orthorhombic WV₃O₈ (#65), under biaxial strain of -1% in the (001) plane by PET-OMat-S (machine-learned potential) => volume 10.9 Å³/atom
hexagonal MgCo₃Ru₃P₄ (#187) by r2SCAN => volume 12.4 Å³/atom
rhombohedral Ba₃Sc₄O₉ (#148), under biaxial strain of +4.5% in the (112̄0) plane by r2SCAN => volume 15.4 Å³/atom
orthorhombic Nd₂Pd₃Ge₅ (#72) by r2SCAN => volume 19.1 Å³/atom
cubic ScZr₃Ru₄ (#229) by r2SCAN => volume 17.1 Å³/atom
LiBa4CuC2O10 (I-42m), +1.5% uniaxial strain along [100] by PET-OMAD-S+D3(BJ) (machine-learned potential) => volume 13.6 Å³/atom
triclinic C₁₀H₈N₂O₄S (#2) by r2SCAN+rVV10 => volume 10.0 Å³/atom
rhombohedral Li₂MgC₂O₆ (#166) by HSE06 => volume 10.1 Å³/atom
2H-SiC (#186), -3% [0001] uniaxial strain by PBEsol => volume 10.1 Å³/atom; vs experiment: unstrained SiC (P63mc): volume 10.34 Å³/atom (diffraction)
Nb5Ru (P4/mmm) by mBEEF => volume 16.8 Å³/atom
tetragonal Ba₂CuAg₃Sb₄ (#115) by r2SCAN+rVV10 => volume 26.0 Å³/atom
C5H12ClNO2 (P21) by r2SCAN+rVV10 => volume 8.8 Å³/atom; vs experiment: volume 9.50 Å³/atom (diffraction)
monoclinic Ga₂S₃, -1.5% [010] uniaxial strain by HSE06 => volume 22.1 Å³/atom; vs experiment: unstrained Ga2S3 (Cc): volume 21.34 Å³/atom (294 K, diffraction)
RhSi3P3 (P1) by r2SCAN => volume 16.6 Å³/atom
SrTeF6 (C2/m) by PBEsol => volume 22.4 Å³/atom
Mg2Sc2Cu (I4/mmm) by r2SCAN+rVV10 => volume 20.5 Å³/atom